Simulation summary

At the r2SCAN level, rhombohedral Hg4Cd3STe6 (R3m) shows a cell volume per atom of 34.0 Å3/atom.
According to MACE-MPA-0 (machine-learned potential), orthorhombic NbLi2O3 (Immm) has a cell volume per atom of 9.5 Å3/atom.
At the r2SCAN level, Chevrel-phase Mo6TlS8 shows a Drude plasma frequency of 1.40 eV, an RMS Fermi velocity of 1.49 ×10⁵ m/s, an electrical resistivity times electron MFP of 40.2 ×10⁻¹⁶ Ω m², a smallest intraband plasma frequency of 1.37 eV, a maximum plasma frequency of 1.41 eV and a product of resistivity and electron mean free path along the most favourable axis of 39.0 ×10⁻¹⁶ Ω m².
According to r2SCAN, monoclinic WRb2O2F4 (C2/m) has a hole eff. mass (4° from a) of 22 m₀, a valence-band hole effective mass at an angle of 4° to the reciprocal axis c* of 38 m₀ and an effective mass of holes in the b direction of 39 m₀.
According to r2SCAN, orthorhombic AgZr3C (Cmcm) has an ε″ (interband, 3 eV) of 11 and an ε″ (interband, 5 eV) of 8.4.
At the r2SCAN level, Ba2SrRuO6 (I4/m) (at 300 K) shows a 50% quantile of the κL-weighted phonon frequency distribution for a 100 nm grain size of 81 cm-1 and a 90% quantile of the κL-weighted phonon frequency distribution for a 100 nm grain size of 400 cm-1.
According to r2SCAN+rVV10, monoclinic C8H7KO2S (P2_1/c) has an O 2p PDOS per atom integrated over occupied states of 4.4, a normalized first moment of the occupied O 2p projected density of states about the VBM of -4.40 eV, a S 3p PDOS per atom integrated over occupied states of 4.5 and a normalized first moment of the occupied S 3p projected density of states about the VBM of -1.23 eV.
At the r2SCAN level, LaSc3Ag4 (P4/mmm) shows an unscreened intraband plasma energy of 4.03 eV, a lowest of the three principal unscreened plasma energies of 3.55 eV, a position of the lowest plasmon resonance of 11.09 eV, a quasi-static Q_LSPR (−ε1/ε2) at 633 nm of 0.46, a total solar absorptance of an opaque surface of 41 % and a daylight transmission at 10 nm thickness of 43 %.
At the r2SCAN+U level, monoclinic MoMnLaCaO6 (Pc) (remark: without LO-TO splitting) shows a highest phonon wavenumber at q = 0 (without LO–TO splitting) of 703 cm-1.
At the r2SCAN level, tetragonal Co2YbSi2 (I4/mmm) (remark: metallic, and in good metals electrons carry most of the heat) shows a Pugh ratio (K/G) of 1.37, a speed of longitudinal sound waves of 5.87 km/s, a shear wave velocity of 3.57 km/s, an average sound velocity of 3.94 km/s, a TD of 484 K and a glass limit of κ_lat of 1.2 W/m-K.
According to r2SCAN, rhombohedral In4PtPd2Ba (R-3m) has an average net Bader charge per Ba atom of 1.24 e, an average net Bader charge per Pd atom of -0.73 e, an average net Bader charge per Pt atom of -1.04 e and an average net Bader charge per In atom of 0.32 e.
According to r2SCAN+U, tetragonal RhNiAgF6 (P4_2nm) has a calculated min. direct gap of 1.52 eV.
At the HSE06 level, cubic SnLa3 (Pm-3m) shows a near-Fermi-level density of states (DOS, window half-width ≈ 0.2 eV) of 1.063 states/eV per atom.
According to r2SCAN+rVV10, orthorhombic ZnHg2Te3 (Imm2) (temperature: 300) has a lattice contribution to the thermal conductivity at 300 K, maximized over direction (Boltzmann equation, r2SCAN functional) of 0.94 W/m-K, a directionally averaged lattice thermal conductivity κl at 300 K for a monoisotopic composition (Peierls–Boltzmann equation, r2SCAN) of 0.80 W/m-K, a τ_4ph⁻¹/τ_tot⁻¹ for heat-carrying modes (r2SCAN-BTE, T = 300 K) of 34.5 %, a mean free path above which phonons carry half of the heat at 300 K (Boltzmann transport, r²SCAN) of 22.9 nm, a r2SCAN phonon thermal conductivity in the a direction at 300 K from Boltzmann transport theory of 0.94 W/m-K and a κL along b at 300 K (r2SCAN, phonon BTE) of 0.67 W/m-K.
According to Boltzmann equation in r2SCAN+rVV10, AgGa5Te8 (P-42m) has a Wigner coherence term as a fraction of the total lattice thermal conductivity at 300 K (r2SCAN, Boltzmann transport) of 3.66 %, a κL,max/κL,min at 300 K (r2SCAN, BTE) of 2.78, a lowest directional κL at 300 K (r2SCAN, phonon BTE) of 1.24 W/m-K, a mean relative phonon linewidth at 300 K (BTE, r2SCAN) of 1.34 % and a directionally averaged lattice thermal conductivity κL at 300 K from the r2SCAN phonon BTE of 2.70 W/m-K. In experiments on AgGa5Te8 (I41/a), the thermal conductivity is 0.54 W/(m K) (polycrystal, 295 K, laser flash).
According to HSE06+D3(BJ), orthorhombic black P (+3% shear deformation between [100] and [001]) has a lowest zone-centre optic mode frequency (negative when imaginary) of 69.15 cm-1.
According to r2SCAN with HSE06 band edges, interstitial Te in rhombohedral Mg3TeO6 (R-3) (remark: further charges may be stable) has an emission FWHM at 300 K for hole capture in charge state +3 of 0.80 eV.
According to r2SCAN, tetragonal Ir4RuNb5 (P4/mmm) has a calculated energy band gap of 0.00 eV.
At the r2SCAN + SOC level, holes in xenotime-type ScAsO4 shows a thermopower at 600 K for a doping level of 1e+18 cm⁻³ of 802 uV/K, a thermopower at 600 K for a doping level of 1e+19 cm⁻³ of 604 uV/K, a thermopower at 600 K for a doping level of 1e+20 cm⁻³ of 408 uV/K and a thermopower at 600 K for a doping level of 1e+21 cm⁻³ of 223 uV/K.
According to PBEsol, tetragonal AlNa2H5 (P4/mmm) (under biaxial strain of +2.4% in the (110) plane) has an E_onset (α = 10 μm⁻¹) of 4.546 eV, a reflectance (589 nm) of 9.874 %, a refractive index at 589 nm of 1.916, an optical constant k at λ = 589 nm of 0.001, a refractive index at 193 nm of 2.249 and an optical constant k at λ = 193 nm of 1.762.
According to r2SCAN+rVV10, triclinic C20H24N2O14Rb2 (P-1) has a bulk modulus B of 20 GPa.
At the r2SCAN with HSE06 band edges level, a N antisite on the O site in sinoite (Si2ON2) shows a zero-phonon line for electron capture in charge state 0 of 4.39 eV, a structural relaxation energy after a defect of charge 0 captures an electron of 1.08 eV, a mean phonon energy of the q → q − 1 electron-capture transition with q = 0 of 92 meV, a lower limit on the Huang–Rhys factor for electron capture by a center of charge 0 of 11.8 and a classical NMP barrier (e⁻ capture, initial charge state 0) of 2.53 eV.
According to r2SCAN+rVV10, an orthorhombic Cu2GeTe3(121)/tetragonal MoO2(101) junction has a work of separation (WoS) of 1.04 J/m² and a closest atomic contact across the interface of 2.64 angstrom.
According to r2SCAN, Fe–Ta–Co metallic glass (67 at.% Fe, 20 at.% Ta and 13 at.% Co) (remark: a learned potential made the glass; some cells are partly ordered) has a harmonic lattice specific heat CV at 500 K of 0.300 J/g·K and a harmonic lattice specific heat CV at 600 K of 0.303 J/g·K.
At the HSE06 level, orthorhombic Fe3LaCa2O8 (Pmc2_1) shows a calculated min. direct gap of 3.58 eV.
At the r2SCAN level, the (101) tetragonal Cu2AgSbSe4 surface (I-42m) (terminated by Ag over Se) shows a WF of 4.39 eV.
At the r2SCAN level, trigonal Pd2CoTi2Si4 (P-3m1) shows a theoretical density of 5.745 g/cm³, a ⟨dNN⟩ of 2.413 angstrom, a unit-cell parameter a of 4.025 angstrom, a c of 9.885 angstrom and an avg. NN distance at the Pd site (8 neighbors) of 2.499 angstrom.
According to r2SCAN + SOC, electrons in half-Heusler CuMgSb (remark: The undoped crystal's own electrons and holes change the coefficient by 10 μV/K or more up to 10²¹ per cm³ at 300 K, up to 10²¹ at 600 K and up to 10²¹ at 900 K, and the second set's often at heavier doping and lower temperature too. Those values hang on the overlap, and on giving electrons and holes the same relaxation time. r2SCAN can close a real gap. HSE06 gives these bands no gap) has a thermopower at 300 K for a doping level of 1e+18 cm⁻³ of 0 uV/K, a thermopower at 300 K for a doping level of 1e+19 cm⁻³ of 0 uV/K, a thermopower at 300 K for a doping level of 1e+20 cm⁻³ of -1 uV/K and a thermopower at 300 K for a doping level of 1e+21 cm⁻³ of -11 uV/K.
At the r2SCAN with hybrid band edges level, the a-Ta0.6La0.4O2.1/4H-SiC insulator-semiconductor interface (remark: a learned potential made the glass) shows a valence-band offset ΔEv (barrier for holes from 4H-SiC into Ta0.6La0.4O2.1) of 2.42 eV.
According to r2SCAN, the (001) monoclinic IrYO5 surface (C2/c) (terminated by YO over O) has a WF of 4.01 eV.
According to HSE06, Ca4MgTe5 (R-3m) has a cell volume per atom of 31.1 Å3/atom.
At the r2SCAN+rVV10 with HSE06 band edges level, tetragonal MoO2(100) on top of defect chalcopyrite ZnIn2Se4(100) (remark: this method failed a lab check: a barrier's change between two metals on one substrate) shows a Schottky barrier height for electrons of 0.85 eV and a Schottky barrier height for holes of 0.96 eV.